Calculated properties

Task: estimate the r²SCAN+rVV10 result for glassy Zn$_{0.65}$Ga$_{0.2}$Ge$_{0.15}$O$_{1.25}$ (remark: a learned potential made the glass).
Answer: Cahill-Pohl minimum thermal conductivity at 300 K 0.96 W/(m K), Cahill-Pohl minimum thermal conductivity at high temperature 1.1 W/(m K), longitudinal speed of sound 5.19 km/s and transverse speed of sound 2.53 km/s

Q: What does an estimate of Ce³⁺'s light (PBEsol ΔSCF and a learned potential's force constants, scaled to measurement) give for O$_{8}$Sr$_{6}$Zr (space group Fm$\bar{3}$m)?
A: The estimated energy of Ce³⁺'s 5d-4f emission is 2.41 eV.

Task: estimate the r2SCAN result for La2Au3GaAl4 (space group P-4m2).
Answer: states at the Fermi level per eV per atom of its element (La 5d) 0.69, states at the Fermi level per eV per atom of its element (La 4f) 0.079, states at the Fermi level per eV per atom of its element (Au 5d) 0.074, states at the Fermi level per eV per atom of its element (Ga 4s) 0.038, states at the Fermi level per eV per atom of its element (Ga 4p) 0.22 and states at the Fermi level per eV per atom of its element (Al 3p) 0.28

Task: estimate the r2SCAN result for BiO$_{4}$Ru (space group C2/c) (at a temperature of 600 K).
Answer: lattice thermal conductivity within one 100 nm grain (a) 2.5 W/(m K), lattice thermal conductivity within one 100 nm grain (b) 1.9 W/(m K) and lattice thermal conductivity within one 100 nm grain (c) 2.8 W/(m K)

Task: estimate the HSE06 result for Ag$_{4}$Ni (space group Immm).
Answer: volume 16.2 Å³/atom

Task: estimate the r2SCAN result for Bi$_{4}$O$_{19}$Ru$_{6}$ (space group P1).
Answer: electrons per atom (filled shells, O 2p) 4.8 and band centre from the valence band top (filled shells, O 2p) -4.16 eV

Task: estimate the r2SCAN result for CeAu4Si2 (space group Cmmm).
Answer: density 12.4 g/cm³

Q: What does r2SCAN give for La2OS2 (space group P21/c)?
A: The nearest neighbours (La–O) is 2.38 Å and the nearest neighbours (La–S) is 2.92 Å.